Calculated properties

W4Ir2PtAg [Pmm2, orthorhombic], -0.5% (001) biaxial strain
functional: DFT-r2SCAN
lattice constant a: 2.749 Å
lattice constant b: 4.466 Å
lattice constant c: 9.886 Å
density: 19.46 g/cm³
mean distance to the nearest neighbour: 2.745 Å
shortest distance from Ir to its first shell of neighbours: 2.744 Å

wolframite InTaO4
functional: r²SCAN+D4
lattice constant a: 4.835 Å
lattice constant b: 5.785 Å
lattice constant c: 5.158 Å
cell angle β: 91.30 degrees
lab value: a = 4.826, b = 5.775, c = 5.155 Å (wolframite, powder XRD, on the paper's own axes)

Th3Si2 [P4/mbm, tetragonal]
functional: r²SCAN+D4
lattice constant a: 7.831 Å
lattice constant c: 4.152 Å
lab value: a = 7.835, c = 4.154 Å (diffraction)

ordered Si0.5Ge0.25Sn0.25 [Pmm2, orthorhombic], +4.5% (001) biaxial strain
functional: DFT-r2SCAN
lattice constant a: 4.242 Å
lattice constant b: 4.265 Å
lattice constant c: 5.594 Å
density: 4.061 g/cm³
mean distance to the nearest neighbour: 2.503 Å
shortest distance from Ge to its first shell of neighbours: 2.490 Å

Pb2V2O5(SeO3)2 [P-1, triclinic]
functional: DFT-r2SCAN
lattice constant a: 6.864 Å
lattice constant b: 7.191 Å
lattice constant c: 9.865 Å
cell angle α: 96.62 degrees
cell angle β: 93.55 degrees
cell angle γ: 95.54 degrees

Sr2CaO3 [P-3m1]
functional: DFT-r2SCAN
lattice constant a: 3.569 Å
lattice constant c: 8.763 Å
density: 4.523 g/cm³
mean distance to the nearest neighbour: 2.511 Å
shortest distance from Ca to its first shell of neighbours: 2.465 Å
longest distance from Ca to its first shell of neighbours: 2.465 Å

InMnI3 [C2/m]
functional: r²SCAN+rVV10
lattice constant a: 13.64 Å
lattice constant b: 10.70 Å
lattice constant c: 5.400 Å
density: 4.638 g/cm³
mean distance to the nearest neighbour: 2.810 Å
β of the conventional cell: 90.59 °

A15 Nb3Ge [Pm-3n, cubic]
functional: AM05
lattice constant a: 5.097 Å
lab value: a = 5.142 Å (A15, CVD, unirradiated, about 76 at% Nb, X-ray diffraction)

AcMnTeO6 [P312, trigonal]
functional: DFT-r2SCAN
lattice constant a: 5.237 Å
lattice constant c: 5.363 Å
density: 6.591 g/cm³
mean distance to the nearest neighbour: 2.005 Å

Ti2Ir6B [P4/mmm, tetragonal], Fe at the Ir position (13-fold site), 1 out of 24
functional: DFT-r2SCAN
lattice constant a: 3.992 Å
lattice constant c: 7.766 Å
mean distance from the doped site to its nearest neighbour: 1.923 Å
change in volume per atom: -0.475 %

B2 YAg
functional: revTPSS
lattice constant a: 3.602 Å
lab value: a = 3.62 Å (CsCl type, 298 K)

Al2PAs [R3m]
functional: DFT-HSE06
lattice constant a: 6.823 Å
lattice constant b: 3.940 Å
lattice constant c: 6.826 Å
density: 3.069 g/cm³
mean distance to the nearest neighbour: 2.392 Å
β of the conventional cell: 109.5 °